Calculated properties

Sc(NO3)3 (space group P2_1/c, monoclinic) | r2SCAN+rVV10 | Pugh's ratio B/G: 1.94 | longitudinal acoustic velocity: 4.43 km s⁻¹ | vt: 2.45 km s⁻¹ | average sound speed v_avg: 2.73 km s⁻¹ | Debye temperature (ΘD): 364 K | lower limit of lattice thermal conductivity: 1.0 W/(m K)
Y4ZnSi3 (space group Pmm2, orthorhombic) | DFT (r2SCAN) (remark: metallic, and in good metals electrons carry most of the heat) | Pugh's ratio B/G: 1.40 | longitudinal acoustic velocity: 5.92 km s⁻¹ | vt: 3.58 km s⁻¹ | average sound speed v_avg: 3.96 km s⁻¹ | Debye temperature (ΘD): 418 K | lower limit of lattice thermal conductivity: 0.92 W/(m K)
Ba2TeSe (space group P4/mmm, tetragonal) | r2SCAN+rVV10 | Pugh's ratio B/G: 1.72 | longitudinal acoustic velocity: 3.56 km s⁻¹ | vt: 2.03 km s⁻¹ | average sound speed v_avg: 2.26 km s⁻¹ | Debye temperature (ΘD): 197 K | lower limit of lattice thermal conductivity: 0.36 W/(m K)
Ni2SeS (space group Cmm2) | DFT (r2SCAN) (remark: metallic, and in good metals electrons carry most of the heat) | Pugh's ratio B/G: 2.24 | longitudinal acoustic velocity: 3.73 km s⁻¹ | vt: 1.97 km s⁻¹ | average sound speed v_avg: 2.21 km s⁻¹ | Debye temperature (ΘD): 254 K | lower limit of lattice thermal conductivity: 0.64 W/(m K)
DyV6Sn6 (space group P6/mmm, hexagonal) | DFT (r2SCAN) (remark: metallic, and in good metals electrons carry most of the heat) | Pugh's ratio B/G: 1.46 | longitudinal acoustic velocity: 5.49 km s⁻¹ | vt: 3.28 km s⁻¹ | average sound speed v_avg: 3.63 km s⁻¹ | Debye temperature (ΘD): 410 K | lower limit of lattice thermal conductivity: 0.96 W/(m K)
MnNi6Sb (space group P-6m2, hexagonal) | DFT (r2SCAN) (remark: metallic, and in good metals electrons carry most of the heat) | Pugh's ratio B/G: 2.54 | longitudinal acoustic velocity: 5.45 km s⁻¹ | vt: 2.77 km s⁻¹ | average sound speed v_avg: 3.10 km s⁻¹ | Debye temperature (ΘD): 404 K | lower limit of lattice thermal conductivity: 1.2 W/(m K)
U2Tc3Si5 (space group P4/mnc, tetragonal) | DFT (r2SCAN) (remark: metallic, and in good metals electrons carry most of the heat) | Pugh's ratio B/G: 2.14 | longitudinal acoustic velocity: 5.36 km s⁻¹ | vt: 2.88 km s⁻¹ | average sound speed v_avg: 3.21 km s⁻¹ | Debye temperature (ΘD): 376 K | lower limit of lattice thermal conductivity: 0.96 W/(m K)
Ti5Rh4Pt (space group P4/mmm, tetragonal) | DFT (r2SCAN) (remark: metallic, and in good metals electrons carry most of the heat) | Pugh's ratio B/G: 2.99 | longitudinal acoustic velocity: 5.47 km s⁻¹ | vt: 2.63 km s⁻¹ | average sound speed v_avg: 2.96 km s⁻¹ | Debye temperature (ΘD): 358 K | lower limit of lattice thermal conductivity: 0.99 W/(m K)
Nd2Ni2Cd (space group P4/mbm) | DFT (r2SCAN) (remark: metallic, and in good metals electrons carry most of the heat) | Pugh's ratio B/G: 2.58 | longitudinal acoustic velocity: 3.70 km s⁻¹ | vt: 1.87 km s⁻¹ | average sound speed v_avg: 2.10 km s⁻¹ | Debye temperature (ΘD): 225 K | lower limit of lattice thermal conductivity: 0.54 W/(m K)
La2MgIn2 (space group P4/mbm, tetragonal) | DFT (r2SCAN) (remark: metallic, and in good metals electrons carry most of the heat) | Pugh's ratio B/G: 1.77 | longitudinal acoustic velocity: 3.81 km s⁻¹ | vt: 2.16 km s⁻¹ | average sound speed v_avg: 2.40 km s⁻¹ | Debye temperature (ΘD): 228 K | lower limit of lattice thermal conductivity: 0.46 W/(m K)
La2IrPd3Ge4 (space group P4mm, tetragonal) | DFT (r2SCAN) (remark: metallic, and in good metals electrons carry most of the heat) | Pugh's ratio B/G: 3.42 | longitudinal acoustic velocity: 4.36 km s⁻¹ | vt: 2.00 km s⁻¹ | average sound speed v_avg: 2.25 km s⁻¹ | Debye temperature (ΘD): 250 K | lower limit of lattice thermal conductivity: 0.65 W/(m K)
Sr3Pt4Zn7 (space group C2/m, monoclinic) | DFT (r2SCAN) (remark: metallic, and in good metals electrons carry most of the heat) | Pugh's ratio B/G: 2.90 | longitudinal acoustic velocity: 3.37 km s⁻¹ | vt: 1.64 km s⁻¹ | average sound speed v_avg: 1.84 km s⁻¹ | Debye temperature (ΘD): 203 K | lower limit of lattice thermal conductivity: 0.51 W/(m K)
SrMoO4 (space group Cmcm, orthorhombic) | DFT (r2SCAN) | Pugh's ratio B/G: 2.54 | longitudinal acoustic velocity: 4.23 km s⁻¹ | vt: 2.15 km s⁻¹ | average sound speed v_avg: 2.41 km s⁻¹ | Debye temperature (ΘD): 281 K | lower limit of lattice thermal conductivity: 0.73 W/(m K); vs expt.: SrMoO4 (I41/a): longitudinal speed of sound 5.079 km/s (Hill average from single-crystal elastic constants, ultrasonic pulse), transverse speed of sound 2.83 km/s (298 K, Hill average from single-crystal elastic constants, ultrasonic pulse), Debye temperature 373 K (calorimetric, relaxation calorimetry)
YFe2B2 (space group I4/mmm, tetragonal) | DFT (r2SCAN) (remark: metallic, and in good metals electrons carry most of the heat) | Pugh's ratio B/G: 1.63 | longitudinal acoustic velocity: 6.45 km s⁻¹ | vt: 3.75 km s⁻¹ | average sound speed v_avg: 4.16 km s⁻¹ | Debye temperature (ΘD): 542 K | lower limit of lattice thermal conductivity: 1.5 W/(m K)
Ba2AgAu3 (space group Fmmm, orthorhombic) | DFT (r2SCAN) (remark: metallic, and in good metals electrons carry most of the heat) | Pugh's ratio B/G: 2.60 | longitudinal acoustic velocity: 2.77 km s⁻¹ | vt: 1.40 km s⁻¹ | average sound speed v_avg: 1.56 km s⁻¹ | Debye temperature (ΘD): 152 K | lower limit of lattice thermal conductivity: 0.33 W/(m K)
C6H13ClN2 (space group Cmc2_1, orthorhombic) | r2SCAN+rVV10 | Pugh's ratio B/G: 2.11 | longitudinal acoustic velocity: 4.00 km s⁻¹ | vt: 2.15 km s⁻¹ | average sound speed v_avg: 2.40 km s⁻¹ | Debye temperature (ΘD): 358 K | lower limit of lattice thermal conductivity: 1.2 W/(m K)